## monoclinic Na8Fe3S8 (space group C2), species: O2
DFT (r2SCAN) results
energy liberated on incorporation of O2: 5.16 eV per molecule
O2 uptake by weight in the first reaction step: 2.5 %

## YTa2Nb2N5 (space group R-3m)
DFT (PBE) results
V/N: 11.4 Å³/atom

## cubic Ti6OsGe (space group Pm-3)
DFT (r2SCAN) results
D_calc: 7.18 g/cc
decomposition energy (negative if stable): 79 meV/atom
cohesive energy per atom: 5.41 eV/atom
density of states at the Fermi energy: 0.71 per eV per atom

## monoclinic Sc3Al2InN6 (space group Cm)
DFT (PBEsol) results
V/N: 10.5 Å³/atom

## tetragonal chromium orthovanadate (space group I4_1md), gap: HSE06, wavelength: 589, thickness: 500
r2SCAN+U with independent particles and HSE06's gap, at long wavelengths results
n(0) (IPA): 3.05
independent-particle birefringence Δn in the long-wavelength limit: 0.264

## cubic Zr3CdO (space group Pm-3m)
DFT (r2SCAN) results
V/N: 18.0 Å³/atom

## orthorhombic Ni3Fe3O8 (space group Imm2)
r2SCAN+U results
largest local moment: 3.94 μB
μ0M: 0.49 T
min(E_non-FM) − EFM: -159 meV per magnetic atom

## trigonal Pd2CuAu (space group P3m1), cell parameters taken from Pd2CuIn
DFT (LDA) results
average vF: 3.693 10⁵ m/s

## B2 YMg (space group Pm-3m)
DFT (r2SCAN) results
ΔEf: -0.11 eV/atom
experiment: formation enthalpy -25.2 kJ/mol (powder)

## tetragonal Cs2ScBrF4 (space group P4/mmm)
r2SCAN+rVV10 results
net magnetization: 0.00 μB per atom

## K3LiSiO4 (space group C2)
DFT (PBE) results
D_calc: 2.38 g/cc
decomposition energy (negative if stable): 16 meV/atom
cohesive energy per atom: 4.47 eV/atom

## orthorhombic TaSbO5 (space group Amm2), -0.8% axial strain in the [010] direction
SevenNet-l3i5 (machine-learned potential) results
energy difference ΔE with respect to the unstrained lattice: 0.651 meV/atom
σ (uniaxial, tension positive): -1.825 GPa